Simulation summary

Within r2SCAN+D4, cubic Cu3SbS4 in #215 is found to have a volume of 19.1 Å³/atom. When Cu3SbS4 (I-42m) is measured, the volume is 19.49 Å³/atom (diffraction).
chalcopyrite cadmium germanium phosphide in #122 was studied in rev-vdW-DF2, where its volume equals 22.7 Å³/atom. As measured, it has a volume of 22.15 Å³/atom (diffraction).
K2HSBr in P21/m was studied in DFT-LDA, where its volume equals 25.3 Å³/atom.
NiS in Cmc21 was studied in PET-OMat-S (machine-learned potential), where its volume equals 15.8 Å³/atom. In experiments on NiS (R3m), the volume is 13.96 Å³/atom (diffraction).
Within HSE, tetragonal ScIr2NiB in #123 is found to have a volume of 13.1 Å³/atom.
Within r²SCAN, cubic ScCoRhGa in #216 is found to have a volume of 14.1 Å³/atom.
Within r²SCAN, tetragonal MgCdCo2Ni2In2 in #115 (remark: doubtful) is found to have a volume of 14.9 Å³/atom.
Within rev-vdW-DF2, rock-salt LiCl in Fm-3m is found to have a volume of 16.6 Å³/atom. Experimentally, it has a volume of 17.00 Å³/atom (diffraction).
YCu2As2 in P-3m1 was studied in r²SCAN, where its volume equals 18.6 Å³/atom.
trigonal PrRhBr in #164 was studied in r2SCAN+rVV10, where its volume equals 27.9 Å³/atom.
orthorhombic Fe4Ni in #69 was studied in r²SCAN, where its volume equals 11.5 Å³/atom.
Within r²SCAN, monoclinic Ra2GdAg5S6 in #12 is found to have a volume of 24.1 Å³/atom.